Calculated properties

Formula; Space group; Method; Remark; Enthalpy of formation [eV per atom]; experimental value
Pb3SO4I2; Amm2; DFT (r2SCAN); -; -1.0; -
Ti4BiN2S; P-6m2, hexagonal; WC; doubtful: it includes the strain energy of another functional's geometry; -1.5; -
TiTa2W3N6; P3m1, trigonal; DFT (r2SCAN); -; -0.8; -
AcMn2I8; C2/m, monoclinic; r²SCAN+U+rVV10; -; -1.0; -
RhCu11; C2/m, monoclinic; PET-OMat-S (machine-learned potential); -; 0.0; -
HgZn2Se3; Fdd2, orthorhombic; r²SCANh; -; -0.7; -
Na3InCl6; R-3, rhombohedral; r²SCAN+D3(BJ)-ATM; -; -1.9; -
VCo2Ni; P4/mmm, tetragonal; DFT (r2SCAN); -; -0.1; -
CsCl-type ScRu; -; B3LYP; -; -0.8; formation enthalpy -89 kJ/mol (by direct synthesis calorimetry)
Rh2Pt; I4/mmm; mBEEF; doubtful: it includes the strain energy of another functional's geometry; 0.0; -
K3TiMn2P3S; Cm, monoclinic; r²SCAN+rVV10; -; -0.8; -
ZnSc2ZrN4; I-4, tetragonal; r²SCAN+D3(BJ); -; -1.5; -
CuB3P2S2; P-4m2; hybrid DFT (HSE06); -; -0.4; -
Mg2Zr2N; P-3m1; vdW-DF-cx; -; -0.8; -
AgPtScO4; Imma; DFT (r2SCAN); -; -1.6; -
ordered YIn0.5Al0.5; P4/mmm, tetragonal; DFT (r2SCAN); -; -0.5; -